DFT results

- Na4BiSc3S8 (space group R-3m): r²SCAN cell volume per atom 21 A^3/atom
- In3PAs2 (space group P4/mmm): GGA-PBEsol (remark: doubtful: the cell's symmetry or starting geometry may have kept it from a lower structure) cell volume per atom 21 A^3/atom
- CrNi2 (space group I4/mmm): MACE-MPA-0 (machine-learned potential) cell volume per atom 11 A^3/atom
- Cr3MnPd12 (space group P4/mmm): r²SCAN cell volume per atom 15 A^3/atom
- BaFe2PAs (space group I4mm), [100] axis strained uniaxially by +1.5%: r2SCAN+rVV10 cell volume per atom 18 A^3/atom
- ordered Hf2In0.5Al0.5N (space group P-6m2): r²SCAN cell volume per atom 16 A^3/atom
- NdFeGe2 (space group Cmcm), spin-unpolarized: r²SCAN cell volume per atom 19 A^3/atom
- LiAlP2S6 (space group C2/c): r2SCAN+rVV10 cell volume per atom 20 A^3/atom
- LiAg2Bi3Se6 (space group C2/m): r2SCAN+rVV10 cell volume per atom 24 A^3/atom
- inverse perovskite Ca3SnO, [111] axis strained uniaxially by -0.75%: HSE cell volume per atom 22 A^3/atom [experiment: unstrained Ca3SnO (Pm-3m): volume = 22.59 Å³/atom (diffraction)]
- LiMo6Cl13 (space group P-1): r2SCAN+U cell volume per atom 27 A^3/atom
- Mn3Co4Pb (space group I4/mmm): r2SCAN+rVV10 cell volume per atom 13 A^3/atom
- CaGd2B10O19 (space group C2): r²SCAN cell volume per atom 10 A^3/atom
- MnRuGe (space group P-62m): r²SCAN cell volume per atom 14 A^3/atom
- CuPt-ordered InAs0.5Sb0.5, under 2 GPa pressure: MACE-MPA-0 (machine-learned potential) cell volume per atom 32 A^3/atom
- CuAuBr2Cl2 (space group C2/c): r2SCAN+rVV10 cell volume per atom 26 A^3/atom